Computed values

At the HSE06 level, Be on Ga's site next to interstitial H in zinc-blende GaSb (space group F-43m) shows a net spin moment at charge 0 of 0 μ_B.
At the SevenNet-0 (machine-learned potential) level, ordered Ga$_{0.5}$Al$_{0.5}$P$_{0.75}$Sb$_{0.25}$ (space group P3m1) shows an enthalpy of formation of -0.4 eV/atom.
In experiments on BiVO4 (C2/c), the refractive index is 2.51 (at 671 nm, greatest principal value). According to r²SCAN shifted to the HSE06 gap + spin-orbit coupling, BiVO4 (space group C2/c) has a long-wavelength index of refraction of 2.18, an electronic dielectric constant of 4.74, a refractive index at 589 nm of 2.26, an optical birefringence (λ → ∞) of 0.185, a Δn(589 nm) of 0.200 and an Abbe number (ν$_d$) of 21.
According to r²SCAN+rVV10, monolayer Sb2Te3 on In(101) has a work of adhesion W$_{adh}$ for rigid separation of 0.486 J/m^2, an interlayer spacing at the contact of 3.03 Å, a contact work function of 3.92 eV and a ΔE$_{vac}$ on adding the sheet of 0.323 eV.
At the r2SCAN level, Sc5Pd2Ga5 (space group Immm) shows an unscreened Drude ħω_p of 2.70 eV, a lowest bare plasma energy over all polarisations of 2.47 eV, a lowest plasmon energy ħω_pl of 14.18 eV, an opaque-surface solar absorptance α$_{sol}$ of 45 %, a light transmittance τ$_v$ of a 10 nm layer of 23 % and a bandwidth of hyperbolic dispersion of 0.00 eV.
According to PBEsol, CrPd$_2$Ni (space group I-4m2) has a mean atomic volume of 13 Å^3/atom.
According to r²SCAN+rVV10, CoNi2P (space group C2) has an enthalpy of formation of -0.4 eV/atom.
According to r2SCAN, NaAlSn$_2$F$_8$ (space group P-1) has a conduction-band density-of-states effective mass of 1.6 mₑ, an electron effective density of states (Nc) at 300 K of 5.2e+19 cm⁻³, a spacing of the two lowest CBs of 0.34 eV, a hole effective mass of 5.1 mₑ, a m$_{dh}$* of 11 mₑ and a valence-band effective DOS at 300 K of 8.9e+20 cm⁻³.
At the HSE06 level, La2Mo2O7 (space group Pnnm) shows a calculated smallest valence-to-conduction band separation at the same k-point of 1.13 eV.
At the r²SCAN+U level, orthorhombic LiVO(PO$_4$) shows a Li a-axis RMS displacement at 298 K of 0.144 Å, a root mean square displacement (RMSD) of Li along the crystallographic b axis at 298 K of 0.125 Å, an rms thermal displacement of Li atoms parallel to c at 298 K of 0.113 Å, a V a-axis RMS displacement at 298 K of 0.066 Å, a root mean square displacement (RMSD) of V along the crystallographic b axis at 298 K of 0.059 Å and an rms thermal displacement of V atoms parallel to c at 298 K of 0.061 Å.
At the r²SCAN+rVV10 level, Sr$_5$Sn$_2$Sb$_6$ (space group Pbam) shows a centroid of the occupied Sb 5p PDOS (E$_{VBM}$ = 0) of -1.95 eV.
According to r²SCAN+rVV10 with HSE06 band edges, the 2D heterostructure CdI$_2$/GaS (remark: this method failed a lab check: barrier for holes) has a valence band discontinuity ΔE$_v$ (positive if higher in GaS) of -0.155 eV.
According to r²SCAN+U, Ca$_2$MnSbO$_6$ (space group P2$_1$/m) has a Sb a-axis RMS displacement at 298 K of 0.056 Å, a root mean square displacement (RMSD) of Sb along the crystallographic b axis at 298 K of 0.050 Å, an rms thermal displacement of Sb atoms parallel to c at 298 K of 0.053 Å, an O a-axis RMS displacement at 298 K of 0.084 Å, a root mean square displacement (RMSD) of O along the crystallographic b axis at 298 K of 0.081 Å and an rms thermal displacement of O atoms parallel to c at 298 K of 0.082 Å.
At the r²SCAN+U level, BaCrF$_5$ (space group P2$_1$2$_1$2$_1$) shows a total magnetic moment per atom of 0.0 μB per atom.
According to HSE06, a cadmium monovacancy in RbCdCl$_3$ (space group Pnma) (remark: further charges may be stable) has a (2+/0) CTL above the VBM of 0.73 eV, a (2+/0) CTL below the CBM of 4.39 eV, a (0/2−) CTL above the VBM of 1.98 eV and a (0/2−) CTL below the CBM of 3.14 eV.
At the r2SCAN level, Ni$_4$PdSe$_8$ (space group C2/m) shows an elastic constant C$_{44}$ of 40.8 GPa, an elastic constant C$_{55}$ of 18.1 GPa, an elastic constant C$_{66}$ of 18.7 GPa, an elastic constant C$_{15}$ of -1.3 GPa, an elastic constant C$_{25}$ of -3.3 GPa and an elastic constant C$_{35}$ of 3.4 GPa.
At the HSE06 + spin-orbit coupling level, mobile electrons in CdGa$_4$As$_4$Se (space group R3m) shows a Seebeck coefficient α for a doping density of 1e+18/cm³ at 900 K of -304 uV/K and a Seebeck coefficient α for a doping density of 1e+19/cm³ at 900 K of -143 uV/K.
At the r²SCAN+rVV10 level, Rb$_3$TlNp$_3$S$_8$ (space group R-3m) shows an ab-plane hole mass of 1.0 mₑ and a hole mass parallel to the c-axis of 22 mₑ.
According to r²SCAN+rVV10, melt-quenched amorphous (SnO$_2$)$_{0.818}$(In$_2$O$_3$)$_{0.105}$(SiO$_2$)$_{0.077}$ (remark: a learned potential made the glass) has a density d of 6.32 g/cm^3.
At the r2SCAN level, the Sr 3d XPS peak of NZP-type SrZr$_4$(PO$_4$)$_6$ (reference: strontium, in space group 225) shows an E$_B$ measured from E$_{VBM}$ of 132.33 eV, a BE shift of -1.87 eV, an initial-state term of the binding energy shift ΔE$_B$ of -4.24 eV and a screening contribution to the core-level shift of 2.36 eV.
According to r2SCAN, Ta$_3$VMo$_4$ (space group P4/mmm) has a mean Ta Bader volume of 15.4 Å3, a mean V Bader volume of 11.2 Å3 and a mean Mo Bader volume of 17.8 Å3.
At the r2SCAN level, Ca3Pd3Ga8 (space group Immm) shows a bulk modulus of 76 GPa.
Experimentally, unstrained Ge (Fd-3m) has a volume of 22.64 Å³/atom (298 K, diffraction). At the rSCAN level, hexagonal-diamond Ge ((11-20)-plane biaxial strain: +2.4%) shows a mean atomic volume of 24 Å^3/atom.
At the r2SCAN level, In$_3$Te$_2$S$_2$ (space group C2/m) shows an electronic density of states near the Fermi level (within about 0.2 eV) of 0.228 states/eV per atom.
At the PET-MAD-S 1.6 (machine-learned potential) level, RbCdBiI$_6$ (space group P312) (under an applied pressure of 4.5 GPa) shows a mean atomic volume of 38 Å^3/atom.
At the PBEsol level, FeNb$_2$O$_3$ (space group P4/mmm) shows a shear modulus of elasticity of 127 GPa and a Young modulus of 322 GPa.
According to r2SCAN, BaZn$_2$V$_2$O$_8$ (space group P-3) has a shear modulus of elasticity of 20.1 GPa, a Young modulus of 55.3 GPa, a Poisson ratio (ν) of 0.37, a ρ$_{calc}$ of 3.80 g/cm^3, a B of 72.2 GPa and an elastic anisotropy index Aᵁ of 0.47.
At the r2SCAN level, a BaSrNBr(10-17) slab (space group R3m) shows a surface formation energy of 0.4 J/m^2.
According to r2SCAN, ThOs2SiC (space group Cmcm) has a shear modulus of elasticity of 93 GPa and a Young modulus of 245 GPa.
According to r²SCAN+rVV10, a MgSnAsP(010) slab (space group Cc) (outermost layer Mg, subsurface SnAsP) has a Δz of surface Mg (positive away from the slab center) of -0.41 Å.
At the r2SCAN level, ScCoGe (space group Pnma) shows a Sc 3d partial density of states at the Fermi level per eV per Sc atom of 0.30, a Co 3d partial density of states at the Fermi level per eV per Co atom of 0.36, a Ge 4s partial density of states at the Fermi level per eV per Ge atom of 0.010 and a Ge 4p partial density of states at the Fermi level per eV per Ge atom of 0.14.
At the r2SCAN level, HoPdZn (space group P-62m) shows a Ho root mean square displacement (1D RMSD) at 0 K of 0.036 Å, a Pd root mean square displacement (1D RMSD) at 0 K of 0.041 Å and a Zn root mean square displacement (1D RMSD) at 0 K of 0.048 Å.